Simulation summary

| formula | symmetry | system | method | result | measured |
|---|---|---|---|---|---|
| MoV2S6 | #2 | - | PBEsol+DMFT | electronic specific heat coefficient C_el/T 26.667 mJ/(mol K²) | - |
| CsC6 | #191 | - | r2SCAN, harmonic, at constant volume | harmonic vibrational heat capacity at 298 K calculated with r2SCAN 79.1 J/(mol K) | - |
| Sn3Au2Ag4 | #12 | - | DFT-r2SCAN | ΔE_hull 48 meV atom⁻¹; E_coh 3.14 eV atom⁻¹; electronic density of states at the Fermi level N(E_F) 0.28 per eV per atom; γ_band 6.03 mJ/(mol K²); D_calc 10.42 g/cm³; heat of formation with spin-orbit effects included -0.017 eV atom⁻¹ | - |
| Ir2SrGeSi | #129 | - | DFT-r2SCAN | ΔE_hull 64 meV atom⁻¹; E_coh 5.70 eV atom⁻¹; electronic density of states at the Fermi level N(E_F) 0.45 per eV per atom; γ_band 5.30 mJ/(mol K²); D_calc 10.52 g/cm³; heat of formation with spin-orbit effects included -0.768 eV atom⁻¹ | - |
| C54 NbSi2 | - | - | PBEsol+DMFT | electronic specific heat coefficient C_el/T 2.610 mJ/(mol K²) | NbSi2 (P6222): Sommerfeld coefficient = 3.45 mJ/(mol K²) (low-temperature specific heat) |
| NbTi4C4 | #87 | - | PBEsol+DMFT at 600 K with a fixed double counting | magnetic-ion character at the poorer band edge in DMFT, set to 0 if gapless or if a wide band determines the gap 0.00 %; electronic heat capacity coefficient by DMFT 10.386 mJ/(mol K²) | - |
| Y3Ca5S8 | #166 | - | DFT-r2SCAN | ΔE_hull 18 meV atom⁻¹; E_coh 5.27 eV atom⁻¹; electronic density of states at the Fermi level N(E_F) 0.31 per eV per atom; γ_band 11.5 mJ/(mol K²); D_calc 3.40 g/cm³ | - |
| GaRh5Zr2B2 | #127 | - | DFT-r2SCAN | ΔE_hull 15 meV atom⁻¹; E_coh 6.25 eV atom⁻¹; electronic density of states at the Fermi level N(E_F) 0.36 per eV per atom; γ_band 8.5 mJ/(mol K²); D_calc 9.73 g/cm³ | - |
| ordered W0.75Mo0.25Fe2 | #156 | - | DFT-r2SCAN | ΔE_hull 136 meV atom⁻¹; E_coh 5.44 eV atom⁻¹; electronic density of states at the Fermi level N(E_F) 0.67 per eV per atom; γ_band 4.77 mJ/(mol K²); D_calc 11.71 g/cm³; heat of formation with spin-orbit effects included 0.140 eV atom⁻¹ | - |
| InV4C2Sb(11-20) surface | #187 | d_slab = 4.6 Å | PBEsol+DMFT | electronic specific heat coefficient C_el/T 15.440 mJ/(mol K²) | - |
| YScSe2 | R-3m | - | DFT-r2SCAN | ΔE_hull 26 meV atom⁻¹; E_coh 5.20 eV atom⁻¹; electronic density of states at the Fermi level N(E_F) 0.55 per eV per atom; γ_band 5.20 mJ/(mol K²); D_calc 5.48 g/cm³ | - |
| AlAu5Pd2 | #55 | - | DFT-r2SCAN | ΔE_hull 39 meV atom⁻¹; E_coh 3.89 eV atom⁻¹; electronic density of states at the Fermi level N(E_F) 0.26 per eV per atom; γ_band 4.96 mJ/(mol K²); D_calc 15.44 g/cm³; heat of formation with spin-orbit effects included -0.285 eV atom⁻¹ | - |
| CuCaSrGe3 | #69 | - | DFT-r2SCAN | ΔE_hull 13 meV atom⁻¹; E_coh 3.83 eV atom⁻¹; electronic density of states at the Fermi level N(E_F) 0.14 per eV per atom; γ_band 1.98 mJ/(mol K²); D_calc 4.98 g/cm³ | - |
| C-type Y2O3 | - | - | r2SCAN, harmonic | r2SCAN phonon entropy S_ph(298 K) 98.5 J/(mol K); largest vibrational wavenumber at the Brillouin-zone centre (r2SCAN, LO shift omitted) 592 cm^-1; most negative vibrational frequency with the r2SCAN meta-GGA (0 if all frequencies are real) 0 cm^-1; minimum optical phonon frequency at q = 0 (r2SCAN, imaginary given as negative) 111 cm^-1; centre of gravity of the r²SCAN vibrational density of states 321 cm^-1; vibrational zero-point energy at the r²SCAN level 59.6 meV atom⁻¹ | standard entropy = 99 J/(mol K) (cubic, 298 K), highest zone-centre phonon = 592 cm⁻¹ (powder, Raman) |
| SiO2 | #152 | - | a learned potential, quasi-harmonic to first order, at constant pressure, on a structure that the potential relaxed and DFT didn't | MLIP-predicted specific heat at constant pressure at 300 K 43.8 J/(mol K) | SiO2 (α-tridymite): heat capacity = 44.6 J/(mol K) |
| Mn4WHf | #216 | uniaxial strain ∥ [111]: +3% | PBEsol+DMFT | electronic specific heat coefficient C_el/T 39.396 mJ/(mol K²) | - |